Mo-Zn compound MoZn₇ in Fm-3m by DFT-r2SCAN => isochoric heat capacity C_V at T = 50 K 68.8 J/(mol K), isochoric heat capacity C_V at T = 100 K 141.6 J/(mol K), isochoric heat capacity C_V at T = 200 K 181.6 J/(mol K), isochoric heat capacity C_V at T = 298 K 191.2 J/(mol K), isochoric heat capacity C_V at T = 600 K 197.6 J/(mol K), isochoric heat capacity C_V at T = 1000 K 198.4 J/(mol K)
ErAsTe in Pnma by DFT-r2SCAN => isochoric heat capacity C_V at T = 50 K 31.8 J/(mol K), isochoric heat capacity C_V at T = 100 K 57.6 J/(mol K), isochoric heat capacity C_V at T = 200 K 69.9 J/(mol K), isochoric heat capacity C_V at T = 298 K 72.6 J/(mol K), isochoric heat capacity C_V at T = 600 K 74.1 J/(mol K), isochoric heat capacity C_V at T = 1000 K 74.7 J/(mol K)
Ag₂HgSiSe₂S₂ in C2 by DFT-r2SCAN => isochoric heat capacity C_V at T = 50 K 82.4 J/(mol K), isochoric heat capacity C_V at T = 100 K 129.6 J/(mol K), isochoric heat capacity C_V at T = 200 K 169.6 J/(mol K), isochoric heat capacity C_V at T = 298 K 184.0 J/(mol K), isochoric heat capacity C_V at T = 600 K 195.2 J/(mol K), isochoric heat capacity C_V at T = 1000 K 197.6 J/(mol K)
Ba(ClO₃)₂ in Fdd2 by DFT-r2SCAN => isochoric heat capacity C_V at T = 50 K 61.2 J/(mol K), isochoric heat capacity C_V at T = 100 K 101.7 J/(mol K), isochoric heat capacity C_V at T = 200 K 136.8 J/(mol K), isochoric heat capacity C_V at T = 298 K 162.0 J/(mol K), isochoric heat capacity C_V at T = 600 K 199.8 J/(mol K), isochoric heat capacity C_V at T = 1000 K 214.2 J/(mol K)
Au-In compound AuIn₂ in Fm-3m by DFT-r2SCAN => isochoric heat capacity C_V at T = 50 K 42.3 J/(mol K), isochoric heat capacity C_V at T = 100 K 63.3 J/(mol K), isochoric heat capacity C_V at T = 200 K 71.7 J/(mol K), isochoric heat capacity C_V at T = 298 K 73.5 J/(mol K), isochoric heat capacity C_V at T = 600 K 74.4 J/(mol K), isochoric heat capacity C_V at T = 1000 K 74.7 J/(mol K)
layered LiCoO₂ by r2SCAN+U => isochoric heat capacity C_V at T = 50 K 2.4 J/(mol K), isochoric heat capacity C_V at T = 100 K 14.8 J/(mol K), isochoric heat capacity C_V at T = 200 K 48.4 J/(mol K), isochoric heat capacity C_V at T = 298 K 69.2 J/(mol K), isochoric heat capacity C_V at T = 600 K 90.4 J/(mol K), isochoric heat capacity C_V at T = 1000 K 96.4 J/(mol K) [measured: heat capacity 71.56 J/(mol K) (298.15 K, adiabatic calorimetry)]
bismuth ruthenium oxide (Bi₄Ru₂O₁₁) in P-1 by DFT-r2SCAN => isochoric heat capacity C_V at T = 50 K 78 J/(mol K), isochoric heat capacity C_V at T = 100 K 168 J/(mol K), isochoric heat capacity C_V at T = 200 K 287 J/(mol K), isochoric heat capacity C_V at T = 298 K 345 J/(mol K), isochoric heat capacity C_V at T = 600 K 401 J/(mol K), isochoric heat capacity C_V at T = 1000 K 415 J/(mol K)
X1 phase Y₂SiO₅ by DFT-r2SCAN => isochoric heat capacity C_V at T = 50 K 18.4 J/(mol K), isochoric heat capacity C_V at T = 100 K 57.6 J/(mol K), isochoric heat capacity C_V at T = 200 K 113.6 J/(mol K), isochoric heat capacity C_V at T = 298 K 144.0 J/(mol K), isochoric heat capacity C_V at T = 600 K 180.0 J/(mol K), isochoric heat capacity C_V at T = 1000 K 192.0 J/(mol K)
lanthanum scandium sulfide (LaSc₃S₆) in P2₁/m by DFT-r2SCAN => isochoric heat capacity C_V at T = 50 K 42 J/(mol K), isochoric heat capacity C_V at T = 100 K 125 J/(mol K), isochoric heat capacity C_V at T = 200 K 203 J/(mol K), isochoric heat capacity C_V at T = 298 K 227 J/(mol K), isochoric heat capacity C_V at T = 600 K 243 J/(mol K), isochoric heat capacity C_V at T = 1000 K 247 J/(mol K)
nickel titanium oxide (Ni₁₅Ti₄O₂₄) in P-3m1 by r2SCAN+U => isochoric heat capacity C_V at T = 50 K 64 J/(mol K), isochoric heat capacity C_V at T = 100 K 280 J/(mol K), isochoric heat capacity C_V at T = 200 K 636 J/(mol K), isochoric heat capacity C_V at T = 298 K 817 J/(mol K), isochoric heat capacity C_V at T = 600 K 993 J/(mol K), isochoric heat capacity C_V at T = 1000 K 1045 J/(mol K)
Hg₃AsSe₄I in P6₃mc by r2SCAN+rVV10 => isochoric heat capacity C_V at T = 50 K 119.7 J/(mol K), isochoric heat capacity C_V at T = 100 K 176.4 J/(mol K), isochoric heat capacity C_V at T = 200 K 208.8 J/(mol K), isochoric heat capacity C_V at T = 298 K 216.9 J/(mol K), isochoric heat capacity C_V at T = 600 K 222.3 J/(mol K), isochoric heat capacity C_V at T = 1000 K 224.1 J/(mol K)
rutile-type PdF2 in P42/mnm by DFT-r2SCAN => isochoric heat capacity C_V at T = 50 K 15.0 J/(mol K), isochoric heat capacity C_V at T = 100 K 35.4 J/(mol K), isochoric heat capacity C_V at T = 200 K 57.6 J/(mol K), isochoric heat capacity C_V at T = 298 K 66.0 J/(mol K), isochoric heat capacity C_V at T = 600 K 72.3 J/(mol K), isochoric heat capacity C_V at T = 1000 K 73.8 J/(mol K)